Computed values

We ran r2SCAN meta-GGA on Sr3Ga2GeSi [Imm2, No. 44] and found that its atomic volume is 27.2 A^3/atom.
When intermetallic CaLaAlSn [Amm2, No. 38] is calculated with r2SCAN+SOC, the atomic volume is 30.3 A^3/atom.
When RbLaPtO3 [C2/m] is calculated with r2SCAN meta-GGA, the atomic volume is 17.2 A^3/atom.
Measurements on CaNi2Si (P63/mmc) find a volume of 17.16 Å³/atom (diffraction). We ran PET-OMat-S (machine-learned potential) on calcium nickel silicide (CaNi2Si) [P6_3/mmc, No. 194] and found that its atomic volume is 16.8 A^3/atom.
Experiment gives AgAuTe4 (P2/c) a volume of 27.76 Å³/atom (diffraction). We ran DFT (PBE) on silver gold telluride (AgAuTe4) [P2/c, No. 13] and found that its atomic volume is 29.4 A^3/atom.
When strontium copper sulfide (SrCu3S4) [Cmmm, No. 65] is calculated with MACE-MPA-0 (machine-learned potential), the atomic volume is 22.4 A^3/atom.
We ran r2SCAN+rVV10 on cesium neodymium gadolinium sulfide (Cs2NdGdS4) [P-3m1, No. 164] and found that its atomic volume is 30.0 A^3/atom.
When K2Li2HfSe4 [C2/m] is calculated with r2SCAN meta-GGA, the atomic volume is 24.2 A^3/atom.
We ran DFT (PBEsol) on scandium aluminum nitride (Sc2AlN3) [Immm, No. 71] and found that its atomic volume is 10.3 A^3/atom.
We ran DFT-LDA on sodium silver zirconium selenide (NaAg3ZrSe4) [P-43m, No. 215] (biaxially strained by -1% in the (111) plane) and found that its atomic volume is 25.7 A^3/atom.
When Mg2SO [Cmmm, No. 65] is calculated with DFT (PBEsol), the atomic volume is 17.3 A^3/atom.
We ran r2SCAN+rVV10 on La4SiPSe2 [P2/m] and found that its atomic volume is 28.7 A^3/atom.
When PtPd2Zn6 [C2/m] is calculated with MACE-MPA-0 (machine-learned potential), the atomic volume is 14.5 A^3/atom.
We ran r2SCAN meta-GGA on PaO(AsO4) [C2/c] and found that its atomic volume is 16.8 A^3/atom.
When intermetallic La8PdSn2 [C2/m, No. 12] is calculated with r2SCAN meta-GGA, the atomic volume is 32.7 A^3/atom.
We ran r2SCAN meta-GGA on BiRhTe [P213] and found that its atomic volume is 23.6 A^3/atom.